First-principles data

formula	space group	functional	T_CW [K]	measured
HfZrFe intermetallic	C2/m	r²SCAN	317	-
gadolinium zirconate pyrochlore	-	r²SCAN	-13	Curie-Weiss temperature = -7.7 K
lead manganese chloride Pb5Mn3Cl16	Cm	r2SCAN+U+rVV10	1.8	-
Rb2LiTiBr6	C2/m	r2SCAN+U+rVV10	-1.3	-